Calculated properties

[r²SCAN+rVV10] amorphous Si56Zr23Sr16Mg5 oxynitride with 54% N (remark: a learned potential made the glass): phonon contribution to the entropy at 300 K = 1.89 k_B per atom, ZPVE = 89.8 meV/atom
[PBEsol+DMFT] Ir2CoNiAl4 (P4mm): γ = 17.728 mJ/(mol K²)
[r2SCAN] UAmS3 (Pnma): cohesive energy = 5.38 eV/atom, density of states at the Fermi level = 0.54 per eV per atom, unrenormalized Sommerfeld coefficient γ_0 = 6.30 mJ/(mol K²), theoretical density = 8.32 g/cm³, ΔE_f with SOC = -2.056 eV/atom
[r2SCAN] CaMgIr (P-62m): energy above the convex hull = 70 meV/atom, cohesive energy = 3.99 eV/atom, density of states at the Fermi level = 0.44 per eV per atom, unrenormalized Sommerfeld coefficient γ_0 = 3.12 mJ/(mol K²), theoretical density = 6.90 g/cm³, ΔE_f with SOC = -0.313 eV/atom
[r2SCAN] Sc5Ag (P4/mmm): energy above the convex hull = 50 meV/atom, cohesive energy = 3.88 eV/atom, density of states at the Fermi level = 0.87 per eV per atom, unrenormalized Sommerfeld coefficient γ_0 = 12.36 mJ/(mol K²), theoretical density = 3.94 g/cm³
[r2SCAN] MgNi2Pt9 (P4/mmm): energy above the convex hull = 13 meV/atom, cohesive energy = 5.45 eV/atom, density of states at the Fermi level = 1.04 per eV per atom, unrenormalized Sommerfeld coefficient γ_0 = 29.4 mJ/(mol K²), theoretical density = 18.04 g/cm³, ΔE_f with SOC = -0.252 eV/atom
[r2SCAN] VPd5Au6 (Cmmm): energy above the convex hull = 20 meV/atom, cohesive energy = 3.95 eV/atom, density of states at the Fermi level = 0.45 per eV per atom, unrenormalized Sommerfeld coefficient γ_0 = 12.7 mJ/(mol K²), theoretical density = 15.13 g/cm³, ΔE_f with SOC = -0.154 eV/atom
[r2SCAN] Ba2Ni4Ga3Sn (P-4m2): energy above the convex hull = 205 meV/atom, cohesive energy = 3.74 eV/atom, density of states at the Fermi level = 0.61 per eV per atom, unrenormalized Sommerfeld coefficient γ_0 = 14.5 mJ/(mol K²), theoretical density = 7.00 g/cm³, ΔE_f with SOC = -0.296 eV/atom
[r2SCAN] V5Sb4 (I4/m): heat capacity C_v at 50 K = 60.3 J/(mol K), heat capacity C_v at 100 K = 139.5 J/(mol K), heat capacity C_v at 200 K = 196.2 J/(mol K), heat capacity C_v at 298 K = 210.6 J/(mol K), heat capacity C_v at 600 K = 220.5 J/(mol K), heat capacity C_v at 1000 K = 223.2 J/(mol K)
[r2SCAN] AgAuSn2 (P21/m): energy above the convex hull = 90 meV/atom, cohesive energy = 3.18 eV/atom, density of states at the Fermi level = 0.38 per eV per atom, unrenormalized Sommerfeld coefficient γ_0 = 3.64 mJ/(mol K²), theoretical density = 10.11 g/cm³, ΔE_f with SOC = 0.017 eV/atom
[r2SCAN] Ba2Sc2Mg15 (R-3m): energy above the convex hull = 27 meV/atom, cohesive energy = 2.03 eV/atom, density of states at the Fermi level = 0.63 per eV per atom, unrenormalized Sommerfeld coefficient γ_0 = 28.3 mJ/(mol K²), theoretical density = 2.36 g/cm³
[r2SCAN] Y6ScAl2 (C2/m): energy above the convex hull = 58 meV/atom, cohesive energy = 4.16 eV/atom, density of states at the Fermi level = 0.75 per eV per atom, unrenormalized Sommerfeld coefficient γ_0 = 15.84 mJ/(mol K²), theoretical density = 4.16 g/cm³
[r²SCAN+U] BaSr7Cu2Co6O24 (Amm2): energy above the convex hull = 98 meV/atom, density of states at the Fermi level = 0.35 per eV per atom, unrenormalized Sommerfeld coefficient γ_0 = 33.2 mJ/(mol K²), theoretical density = 5.89 g/cm³
[r2SCAN] Hf6PdBi2 (P-62m): energy above the convex hull = 0.0 meV/atom, cohesive energy = 5.52 eV/atom, density of states at the Fermi level = 0.52 per eV per atom, unrenormalized Sommerfeld coefficient γ_0 = 11.07 mJ/(mol K²), theoretical density = 13.43 g/cm³, ΔE_f with SOC = -0.297 eV/atom
[r2SCAN] Y12Cu5Al (Immm): energy above the convex hull = 13 meV/atom, cohesive energy = 4.21 eV/atom, density of states at the Fermi level = 0.78 per eV per atom, unrenormalized Sommerfeld coefficient γ_0 = 32.9 mJ/(mol K²), theoretical density = 5.07 g/cm³
[r2SCAN] MgHf5 (P-62m): energy above the convex hull = 71 meV/atom, cohesive energy = 5.52 eV/atom, density of states at the Fermi level = 0.66 per eV per atom, unrenormalized Sommerfeld coefficient γ_0 = 9.36 mJ/(mol K²), theoretical density = 11.49 g/cm³, ΔE_f with SOC = 0.069 eV/atom
[r2SCAN] Y2PtGa10 (I4/mmm): energy above the convex hull = 33 meV/atom, cohesive energy = 3.74 eV/atom, density of states at the Fermi level = 0.21 per eV per atom, unrenormalized Sommerfeld coefficient γ_0 = 6.2 mJ/(mol K²), theoretical density = 7.25 g/cm³, ΔE_f with SOC = -0.486 eV/atom
[r2SCAN] WPd6Pt (Amm2): energy above the convex hull = 82 meV/atom, cohesive energy = 4.84 eV/atom, density of states at the Fermi level = 0.67 per eV per atom, unrenormalized Sommerfeld coefficient γ_0 = 12.64 mJ/(mol K²), theoretical density = 14.16 g/cm³, ΔE_f with SOC = -0.055 eV/atom
[r²SCAN, harmonic, at constant volume] Ca2PtO4 (Cmmm): C_V(298 K) from r2SCAN harmonic phonons = 135.8 J/(mol K)
[r2SCAN] Sr2CaAl2P4 (C2/m): 50 K vibrational entropy = 21.6 J/(mol K), 100 K vibrational entropy = 76.5 J/(mol K), 200 K vibrational entropy = 180.0 J/(mol K), 298 K vibrational entropy = 256.5 J/(mol K), 600 K vibrational entropy = 405.0 J/(mol K), 1000 K vibrational entropy = 517.5 J/(mol K)
[r²SCAN+rVV10] RbAuBr4 (rubidium tetrabromoaurate) (P21/c): heat capacity C_v at 50 K = 85.8 J/(mol K), heat capacity C_v at 100 K = 121.2 J/(mol K), heat capacity C_v at 200 K = 140.4 J/(mol K), heat capacity C_v at 298 K = 145.2 J/(mol K), heat capacity C_v at 600 K = 148.8 J/(mol K), heat capacity C_v at 1000 K = 149.4 J/(mol K)
[PBEsol+DMFT] CoNiInSb (Pmma), +3% biaxial strain in the (100) plane: γ = 27.492 mJ/(mol K²)
[r2SCAN] Mo0.68Ta0.26Si0.06 metallic glass (remark: a learned potential made the glass; some cells are partly ordered): phonon contribution to the entropy at 300 K = 4.11 k_B per atom, ZPVE = 30.8 meV/atom
[PBEsol+DMFT] Y2CoS (P21/m): γ = 9.292 mJ/(mol K²)
[r2SCAN] SnNb2O6 (C2/c): equilibrium volume at 300 K = 13.13 A^3/atom, ρ(300 K) = 5.63 g/cm³, bulk modulus K_0 in the static approximation = 107 GPa, bulk modulus of elasticity at 0 K = 106 GPa, bulk modulus of elasticity at 300 K = 104 GPa, Cp at 300 K = 175.5 J/(mol K); vs expt.: volume 12.87 Å³/atom (diffraction)
[PET-OMAD-S (machine-learned potential)] LaPd2Al3 (P6/mmm): lowest Γ-point phonon frequency excluding acoustic modes (imaginary reported as negative) = 94.99 cm^-1, average linear thermal expansion coefficient at 300 K = 14.17 ppm/K, Grüneisen coefficient at a temperature of 300 K = 1.986, C_p at 300 K = 144.06 J/(mol K), absolute entropy at 298.15 K = 209.04 J/(mol K)
[r2SCAN] PtCuAgIn (F-43m): energy above the convex hull = 116 meV/atom, cohesive energy = 3.91 eV/atom, density of states at the Fermi level = 0.31 per eV per atom, unrenormalized Sommerfeld coefficient γ_0 = 2.88 mJ/(mol K²), theoretical density = 12.41 g/cm³, ΔE_f with SOC = -0.179 eV/atom
[r2SCAN] Y3Sc5 (P4/mmm): energy above the convex hull = 83 meV/atom, cohesive energy = 3.98 eV/atom, density of states at the Fermi level = 1.41 per eV per atom, unrenormalized Sommerfeld coefficient γ_0 = 26.56 mJ/(mol K²), theoretical density = 3.59 g/cm³
[PET-OMAD-S (machine-learned potential)] Fe3TiSi2 (P-3m1): average linear thermal expansion coefficient at 300 K = 8.194 ppm/K, Grüneisen coefficient at a temperature of 300 K = 1.751, C_p at 300 K = 128.88 J/(mol K)
[r2SCAN] B8O (Pm): 50 K vibrational entropy = 0.0 J/(mol K), 100 K vibrational entropy = 2.7 J/(mol K), 200 K vibrational entropy = 18.9 J/(mol K), 298 K vibrational entropy = 46.8 J/(mol K), 600 K vibrational entropy = 141.3 J/(mol K), 1000 K vibrational entropy = 237.6 J/(mol K)
[r2SCAN] MgMnTiS4 (Imma): energy above the convex hull = 67 meV/atom, cohesive energy = 4.44 eV/atom, density of states at the Fermi level = 0.21 per eV per atom, unrenormalized Sommerfeld coefficient γ_0 = 3.43 mJ/(mol K²), theoretical density = 3.03 g/cm³
[PBEsol+DMFT] TaNb2Ge2 (P4/mbm), (100) surface, 3.4 Å film: γ = 12.530 mJ/(mol K²)